Calculated properties

At the r2SCAN level, monoclinic MgMn2N2 (space group #12) shows an incompressibility of 124 GPa.
According to r2SCAN, chervetite (lead pyrovanadate) has an incompressibility of 48 GPa.
At the r2SCAN level, HfRu3B (space group Pm-3m) shows an incompressibility of 260 GPa.
At the r2SCAN level, trigonal CaSc2S3 (space group #164) shows an incompressibility of 88 GPa.
According to MACE-MPA-0 (machine-learned potential), PuAs (space group Fm-3m) has an incompressibility of 72 GPa. Experimentally, it has a bulk modulus of 69 GPa.
According to PET-OMat-S (machine-learned potential), tetragonal Ag8Ga (space group #139) (lattice parameters set to Ag8Pb values) has an incompressibility of 54 GPa.
At the r2SCAN level, orthorhombic SrV3O9 (space group #20) shows an incompressibility of 29 GPa.
At the r2SCAN level, tetragonal Mg3ZrAg2 (space group #123) shows an incompressibility of 70 GPa.
At the r2SCAN+rVV10 level, Cs2TiI6 (space group Fm-3m) shows an incompressibility of 14 GPa.
At the r2SCAN level, SrMg2RhZn (space group P4/mmm) shows an incompressibility of 53 GPa.
According to r2SCAN, tetragonal ScPd6Sb (space group #123) has an incompressibility of 162 GPa.
At the PBEsol level, cubic LiNbOsPb (space group #216) shows an incompressibility of 167 GPa.
At the r2SCAN level, hexagonal ditantalum nitride (space group #162) shows an incompressibility of 302 GPa. As measured, Ta2N (phase not stated) has a bulk modulus of 360 GPa.
According to r2SCAN+rVV10, monoclinic V7Se12 (space group #12) has an incompressibility of 48 GPa.
At the PET-OMat-S (machine-learned potential) level, BaIn2P2 (space group P63/mmc) shows an incompressibility of 46 GPa.
At the PET-OMat-S (machine-learned potential) level, monoclinic YSc2InN4 (space group #8) shows an incompressibility of 167 GPa.
According to r2SCAN, tetragonal LiCoGe (space group #129) has an incompressibility of 59 GPa.
At the r2SCAN+rVV10 level, tetragonal NaInS2 (space group #122) shows an incompressibility of 29 GPa.
According to r2SCAN, tetragonal Ca2CoCu3Ge4 (space group #115) has an incompressibility of 85 GPa.
At the rev-vdW-DF2 level, monoclinic AsS2 (space group #4) shows an incompressibility of 20 GPa.